Computed values

monoclinic KSbP₂S₆ [P2₁]; r²SCAN + spin-orbit coupling; SOC-corrected r2SCAN band gap: 2.48 eV; vs measured: optical gap 2.9 eV (give or take 0.1, at room temperature, by diffuse reflectance, on a powder)
Pb3SnSe4 [Cmmm]; MACE-MPA-0 (machine-learned potential); arithmetic mean of the Voigt and Reuss shear moduli: 21.26 GPa; E_Hill: 55.02 GPa; VRH Poisson's ratio: 0.294; longitudinal wave speed cL in a polycrystal: 3.134 km s⁻¹; polycrystalline transverse sound velocity: 1.694 km s⁻¹; Debye temperature derived from elastic moduli: 182.0 K
orthorhombic Cd₃HgS₄ [Amm2]; DFT (PBEsol); atomic volume: 25.0 A^3/atom
Hf3RuCd2 [P4/mmm]; DFT (r2SCAN); D(E) averaged from about 0.2 eV below to about 0.2 eV above EF: 0.633 states/eV per atom
cubic IrPdIn₂ [Fm3̄m]; DFT (r2SCAN); Bader partial charge averaged over Ir sites: -1.13 e; Bader partial charge averaged over Pd sites: -0.45 e; Bader partial charge averaged over In sites: 0.79 e
tetragonal Ca₂PtCuN [P4/mmm]; DFT (r2SCAN); theoretical fundamental gap including spin–orbit effects: 0.00 eV
cubic CaGeF₆ [Fm3̄m]; r²SCAN + spin-orbit coupling; spin-orbit split-off energy: 0.033 eV; valence-band spin splitting: 0.00 meV; valence-band linear Rashba/Dresselhaus spin-splitting coefficient: 0.00 eV Å; SOC-induced conduction-band spin splitting: 0.00 meV; SOC-induced spin-splitting parameter α (conduction band): 0.00 eV Å
tetragonal Sc₂CoPt₃Si₄ [P4̄m2]; DFT (r2SCAN); electronic DOS at the Fermi energy: 0.43 per eV per atom
rock-salt SnTe [Fm3̄m]; optB88-vdW; bulk elastic modulus: 42 GPa; vs measured: bulk modulus 42 GPa (rock-salt)
tetragonal Nb₃Ir₂Pd [P4/mmm]; DFT (r2SCAN); theoretical fundamental gap including spin–orbit effects: 0.00 eV
rhombohedral Ce₅Gd₂O₁₃ [R3m]; DFT (r2SCAN); effective mass of conduction electrons within the a–b plane: 8.2 m0
tetragonal BaHgO₂ [I4/mcm], (112) facet; DFT (r2SCAN); surface ionization energy: 4.84 eV
rhombohedral Bi₃Se₄ [R3̄m], Cu at infinite dilution; r²SCAN+rVV10 (remark: it replaces Se); dissolution energy at saturation: -0.80 eV; solute misfit volume: -21.1 Å³ per solute atom
orthorhombic La₂Cu₂O₅ [Pbam], transition: Néel; HSE06 fit to orders; mean-field Néel temperature T_N from HSE06 energy mapping: 474 K; Curie–Weiss temperature ΘCW from a spin-model fit to HSE06 energies of magnetic orders: -501 K; spin-wave bandwidth (HSE06, total-energy mapping): 247 meV
a-GeSeS (atomic ratio Ge:Se:S = 38:54:8); r²SCAN+rVV10 (remark: a learned potential made the glass); mass density (ρ): 4.247 g/cm^3; Young's modulus E: 22.646 GPa; average number of nearest neighbors per atom: 2.733; average bond distance: 2.381 Å; formation energy: -0.199 eV/atom
orthorhombic CdSeO₄ [Pmn2₁]; DFT (r2SCAN); elastic constant C11: 123 GPa; elastic constant C12: 48.5 GPa; elastic constant C13: 58.1 GPa; elastic constant C22: 75.4 GPa; elastic constant C23: 27.4 GPa; elastic constant C33: 89.2 GPa
cubic HfTa₃CN₃ [Pm3̄m]; DFT (r2SCAN); calculated density: 14.67 g/cm^3; mean NN distance: 2.222 Å; cell length a: 4.444 Å; average nearest-neighbor distance at the 6-coordinate Ta site: 2.222 Å
monoclinic Sc₆SiAs₂Se₃ [C2/m]; DFT (r2SCAN); worst-axis resistivity scaling figure of merit ρ0 × λ: 22.2 ×10⁻¹⁶ Ω m²
rhombohedral Tl₃Bi₃TiSe₈ [R3̄m]; r²SCAN+rVV10; theoretical smallest same-k valence-to-conduction gap with SOC: 0.53 eV
InGaZnO4 [P2/m], Zn on Ga's site next to a vacancy of Ga, an ordered alloy; PBE0 (remark: the host may rearrange around Zn_Ga–v_Ga(0); the host may rearrange around v_Ga(0); v_Ga can rearrange into a lower defect); binding energy of the complex (Zn_Ga⁰ + V_Ga⁰ → (Zn_Ga–V_Ga)⁰, positive if bound): 1.17 eV
tetragonal Ca₂MnO₃Cl [P4/nmm]; hybrid DFT (HSE06); theoretical band gap: 2.89 eV
tetragonal CrFe₂Ru [I4̄m2]; DFT (LDA); total magnetic moment per atom: 0.00 μB per atom
tetragonal Mg₂Pd₉Bi [P4/mmm]; DFT (r2SCAN); worst-axis resistivity scaling figure of merit ρ0 × λ: 14.1 ×10⁻¹⁶ Ω m²
tetragonal Sr₅CaCd₄ [P4/mmm], +2% biaxial strain in the (001) plane; mBEEF; D(E) averaged from about 0.2 eV below to about 0.2 eV above EF: 0.819 states/eV per atom
tetragonal TaNb₄Cu₄Si₄ [I4/m]; DFT (r2SCAN); closest Cu–Si contact distance: 2.32 Å; closest Nb–Si contact distance: 2.60 Å; closest Ta–Si contact distance: 2.64 Å
monoclinic ZnAgGaTe₃ [Cm]; PET-MAD-S 1.6 (machine-learned potential); formation energy: -0.42 eV/atom
monoclinic NaPbTaO₅ [C2/c]; DFT (r2SCAN); closest Ta–O contact distance: 1.97 Å; closest Pb–O contact distance: 2.05 Å; closest Na–O contact distance: 2.36 Å
monoclinic Rb₃TlV₂Cl₉ [C2/m]; r²SCAN+U+rVV10; closest V–Cl contact distance: 2.36 Å; closest Tl–Cl contact distance: 3.03 Å; closest Rb–Cl contact distance: 3.44 Å
monoclinic SnGe₃SeTe₃ [Cm], neutral tellurium vacancy (next to 4 Ge and 2 Sn), 48-atom cell; hybrid DFT (HSE06); theoretical E_gap (HOMO-LUMO): 0.170 eV
orthorhombic SrCaZn₂ [Pmc2₁]; r²SCAN+rVV10; calculated density: 3.76 g/cm^3; energy above the lowest-energy combination of other phases: 29 meV atom⁻¹; cohesive energy: 2.08 eV/atom; DOS at EF: 0.71 per eV per atom
Pnma YCuS₂(100) on top of F4̄3m InP(110); r²SCAN+rVV10; work per unit area to separate the interface into two free surfaces: 0.478 J/m^2; shortest distance across the interface: 2.17 Å; interfacial dipole shift: -0.211 eV
Li3Cu3MnO8 [R-3m]; DFT (r2SCAN); atomic volume: 9.2 A^3/atom